Computed values

Formula  Space group  Case  observed  Theory  Result
alpha-quartz GeO₂  -  (0001) in-plane biaxial strain of -1.5%  unstrained GeO2 (P42/mnm): electronic permittivity = 4.4 (along c); unstrained GeO2 (hexagonal, P3121): size of the birefringence = 0.04; unstrained GeO2 (quartz, P3121): refractive index = 1.735  PBEsol  minimum optical phonon frequency ω_min at the Γ point (imaginary modes negative) 120.2 cm^-1; one-third of the trace of the high-frequency dielectric tensor 3.255; static refractive index n(0) averaged over directions 1.804; double refraction (n_e − n_o) 0.043
epsilon-FeSi  P2₁3  -  thermal conductivity = 10.13 W/(m K) (293 K)  r2SCAN  minimum optical phonon frequency ω_min at the Γ point (imaginary modes negative) 231.9 cm^-1; directionally averaged lattice thermal conductivity κ_L at room temperature 27.61 W/m·K; average lattice thermal conductivity of the isotopically pure crystal at room temperature 28.41 W/m·K
LiNa₃Cs₂AsP  Pm  -  -  r2SCAN  minimum optical phonon frequency ω_min at the Γ point (imaginary modes negative) 35.87 cm^-1
NbTaGe  Fmmm  -  -  PBEsol  minimum optical phonon frequency ω_min at the Γ point (imaginary modes negative) 86.46 cm^-1